DFT results

* Sc<sub>3</sub>CuO [P4/mbm, #127]: r²SCAN formation energy relative to the convex hull 77 meV per atom, energy of cohesion 5.16 eV per atom, electronic DOS g(E<sub>F</sub>) 0.65 per eV per atom, unrenormalised electronic heat capacity coefficient 7.70 mJ/(mol K²), ρ<sub>calc</sub> 4.44 g/cm3
* Gd<sub>3</sub>MgAlS<sub>7</sub> [P6<sub>3</sub>, #173]: r²SCAN phonon entropy at 50 K 35 J/(mol K), phonon entropy at 100 K 109 J/(mol K), phonon entropy at 200 K 248 J/(mol K), phonon entropy at 298 K 350 J/(mol K), phonon entropy at 600 K 548 J/(mol K), phonon entropy at 1000 K 698 J/(mol K)
* Y<sub>2</sub>Ir<sub>5</sub>Zn<sub>5</sub> [Pmmm, #47]: r²SCAN formation energy relative to the convex hull 76 meV per atom, energy of cohesion 4.77 eV per atom, electronic DOS g(E<sub>F</sub>) 0.54 per eV per atom, unrenormalised electronic heat capacity coefficient 15.1 mJ/(mol K²), ρ<sub>calc</sub> 12.2 g/cm3, spin-orbit-corrected formation energy per atom -0.505 eV per atom
* TiPd2Sn, (100) film, about 8 Å thick ({110} on the underlying tetragonal axes): PBEsol+DMFT Sommerfeld coefficient γ 19.592 mJ/(mol K²)
* Hf2ZrTaN4 [P2/m]: r²SCAN formation energy relative to the convex hull 128 meV per atom, energy of cohesion 7.37 eV per atom, electronic DOS g(E<sub>F</sub>) 0.34 per eV per atom, unrenormalised electronic heat capacity coefficient 6.48 mJ/(mol K²), ρ<sub>calc</sub> 12.43 g/cm3, spin-orbit-corrected formation energy per atom -1.671 eV per atom
* V<sub>3</sub>PdAg [I4mm, #107]: r²SCAN formation energy relative to the convex hull 72 meV per atom, energy of cohesion 4.26 eV per atom, electronic DOS g(E<sub>F</sub>) 0.79 per eV per atom, unrenormalised electronic heat capacity coefficient 9.30 mJ/(mol K²), ρ<sub>calc</sub> 8.32 g/cm3
* NbCo<sub>6</sub>Ti<sub>5</sub> [Cmmm, #65], pressure: 4 GPa: PBEsol+DMFT Sommerfeld coefficient γ 72.60 mJ/(mol K²)
* La<sub>2</sub>PtAg [P2<sub>1</sub>/m, #11]: r²SCAN formation energy relative to the convex hull 17 meV per atom, energy of cohesion 4.88 eV per atom, electronic DOS g(E<sub>F</sub>) 0.88 per eV per atom, unrenormalised electronic heat capacity coefficient 8.28 mJ/(mol K²), ρ<sub>calc</sub> 8.96 g/cm3, spin-orbit-corrected formation energy per atom -0.764 eV per atom
* Ca<sub>3</sub>InGa<sub>2</sub> [P4/mmm, #123]: r²SCAN formation energy relative to the convex hull 42 meV per atom, energy of cohesion 2.90 eV per atom, electronic DOS g(E<sub>F</sub>) 0.42 per eV per atom, unrenormalised electronic heat capacity coefficient 5.88 mJ/(mol K²), ρ<sub>calc</sub> 4.05 g/cm3
* SrCa2MgPd [P4/mmm]: r²SCAN formation energy relative to the convex hull 86 meV per atom, energy of cohesion 2.64 eV per atom, electronic DOS g(E<sub>F</sub>) 0.57 per eV per atom, unrenormalised electronic heat capacity coefficient 6.70 mJ/(mol K²), ρ<sub>calc</sub> 2.94 g/cm3
* CrOsO<sub>4</sub> [Cmmm, #65]: r2SCAN+U formation energy relative to the convex hull 27 meV per atom, electronic DOS g(E<sub>F</sub>) 0.36 per eV per atom, unrenormalised electronic heat capacity coefficient 5.04 mJ/(mol K²), ρ<sub>calc</sub> 8.22 g/cm3, spin-orbit-corrected formation energy per atom -1.713 eV per atom
* W<sub>2</sub>AlNi [Pmm2, #25]: PBEsol+DMFT Sommerfeld coefficient γ 11.460 mJ/(mol K²)
* Ba<sub>2</sub>LaTi<sub>2</sub>O<sub>7</sub> [I4/mmm, #139]: r2SCAN+U formation energy relative to the convex hull 8 meV per atom, electronic DOS g(E<sub>F</sub>) 0.09 per eV per atom, unrenormalised electronic heat capacity coefficient 2.5 mJ/(mol K²), ρ<sub>calc</sub> 6.12 g/cm3
* rhombohedral LaAlO<sub>3</sub>: r²SCAN volume V at T = 300 K 11.04 Å^3/atom, density ρ at T = 300 K 6.44 g/cm3, static bulk modulus 200 GPa, volumetric elastic modulus at 0 K 195 GPa, volumetric elastic modulus at 300 K 192 GPa, heat capacity C<sub>p</sub> at 300 K 95.5 J/(mol K); vs experimental value: volume 11.05 Å³/atom (diffraction), density 6.51 g/cm³ (pseudocubic perovskite, single crystal, 298 K), bulk modulus 195.8 GPa (average of Carpenter et al.'s measured elastic constants), heat capacity 185.29 J/(mol K) for La2Al2O6 (298 K)
* Y<sub>5</sub>Zn<sub>2</sub>Te [I4/mcm, #140]: r²SCAN formation energy relative to the convex hull 21 meV per atom, energy of cohesion 3.81 eV per atom, electronic DOS g(E<sub>F</sub>) 0.64 per eV per atom, unrenormalised electronic heat capacity coefficient 12.08 mJ/(mol K²), ρ<sub>calc</sub> 5.53 g/cm3, spin-orbit-corrected formation energy per atom -0.581 eV per atom
* PdF2-type ZnF<sub>2</sub>: a learned potential, harmonic, on a structure that the potential relaxed and DFT didn't ω<sub>upper</sub>/ω<sub>lower</sub> of the lowest phonon gap (MLIP, 1 if none) 1.07, E<sub>ZP</sub> (ML potential) 50.3 meV per atom, MLIP vibrational entropy S<sub>vib</sub> at 298 K 69.3 J/(mol K); vs experimental value: ZnF2 (P42/mnm): standard entropy 73.68 J/(mol K) (298 K)
* GeS [P3m1, #156]: r2SCAN+rVV10 phonon entropy at 50 K 10.0 J/(mol K), phonon entropy at 100 K 25.2 J/(mol K), phonon entropy at 200 K 50.0 J/(mol K), phonon entropy at 298 K 67.4 J/(mol K), phonon entropy at 600 K 100.8 J/(mol K), phonon entropy at 1000 K 125.8 J/(mol K); vs experimental value: GeS (orthorhombic, Pnma): standard entropy 71 J/(mol K)
* Ba<sub>3</sub>Rh<sub>4</sub>In<sub>2</sub> [C2/m, #12]: r²SCAN formation energy relative to the convex hull 11 meV per atom, energy of cohesion 4.03 eV per atom, electronic DOS g(E<sub>F</sub>) 0.54 per eV per atom, unrenormalised electronic heat capacity coefficient 11.34 mJ/(mol K²), ρ<sub>calc</sub> 7.45 g/cm3
* BaMnBiF [P4/nmm, #129]: r2SCAN+rVV10 molar heat capacity at constant volume at 50 K 40.8 J/(mol K), molar heat capacity at constant volume at 100 K 72.4 J/(mol K), molar heat capacity at constant volume at 200 K 90.8 J/(mol K), molar heat capacity at constant volume at 298 K 95.6 J/(mol K), molar heat capacity at constant volume at 600 K 98.8 J/(mol K), molar heat capacity at constant volume at 1000 K 99.2 J/(mol K)
* WMn2B4 [Immm]: r²SCAN formation energy relative to the convex hull 37 meV per atom, energy of cohesion 5.99 eV per atom, electronic DOS g(E<sub>F</sub>) 0.30 per eV per atom, unrenormalised electronic heat capacity coefficient 4.90 mJ/(mol K²), ρ<sub>calc</sub> 9.37 g/cm3, spin-orbit-corrected formation energy per atom -0.378 eV per atom
* Co<sub>3</sub>InC [Pm-3m, #221]: PBEsol+DMFT Sommerfeld coefficient γ 11.490 mJ/(mol K²)
* Zr6VGa2 [P-62m]: PBEsol+DMFT Sommerfeld coefficient γ 20.088 mJ/(mol K²)
* Ca<sub>2</sub>Mn<sub>2</sub>O<sub>5</sub> [Ima2, #46]: r2SCAN+U formation energy relative to the convex hull 73 meV per atom, electronic DOS g(E<sub>F</sub>) 0.23 per eV per atom, unrenormalised electronic heat capacity coefficient 4.77 mJ/(mol K²), ρ<sub>calc</sub> 4.08 g/cm3
* Au-substituted AgIn (3 of 10 Ag sites): r²SCAN (remark: it fails the test of stability) reaction volume change ΔV/V<sub>0</sub> (elements → compound) -2.32 %, enthalpy of formation -0.0638 eV/atom, energy above the convex hull of competing phases 0.10 eV/atom